Computed values

K2NaGaP2 (Ibam) was studied in HSE, where its net moment equals 0.00 μB/atom.
Y6ScZn2 (No. 12) was studied in r²SCAN, where its net moment equals 0.08 μB/atom.
Sr3VSb3 (No. 2) was studied in r²SCAN (remark: the magnetic order is undecided), where its net moment equals 0.00 μB/atom.
Within GGA-PBEsol, Mn2Ga5 (P4/mbm) (-1.5% biaxial strain in the (001) plane) is found to have a net moment of 0.57 μB/atom. Measurements on unstrained Mn2Ga5 (P4/mbm) find a saturation moment per atom of 0.3871 μB (magnetisation measurement).
Li4MnIrO6 (No. 5) was studied in r2SCAN+U, where its net moment equals 0.00 μB/atom.
Within r²SCAN, Be2Sc3O2N3 (No. 36) is found to have a net moment of 0.00 μB/atom.
Within LDA, K2EuGeSe5 (P21/c) (remark: in its own antiferromagnetic order) is found to have a net moment of 0.00 μB/atom.
Within HSE, AgTa2Te4 (Pm) is found to have a net moment of 0.00 μB/atom.
UOBr2 (No. 8) was studied in r2SCAN+rVV10, where its net moment equals 0.50 μB/atom.
Within r2SCAN+rVV10, Zr3VSe8 (No. 12) is found to have a net moment of 0.00 μB/atom.
Within optB88-vdW, Na2ScFeO4 (No. 10) is found to have a net moment of 0.61 μB/atom.
Within GGA-PBEsol, Sc2SiBSe (No. 160) is found to have a net moment of 0.00 μB/atom.
Within r2SCAN+U, Ni2O3 (No. 11) (remark: the magnetic order is undecided) is found to have a net moment of 0.40 μB/atom.
MnSb2O6 (No. 162) was studied in r2SCAN+U, where its net moment equals 0.00 μB/atom. In experiments on MnSb2O6 (P-31m), the saturation moment per atom is 0.5444 μB (powder, in a saturating field, 2.4 K, pulsed-field magnetisation up to 25 T).
Cr2Sn2S5 (No. 62) was studied in r2SCAN+rVV10, where its net moment equals 0.00 μB/atom.
NbCo5 (Cmmm) was studied in r2SCAN+rVV10, where its net moment equals 1.07 μB/atom.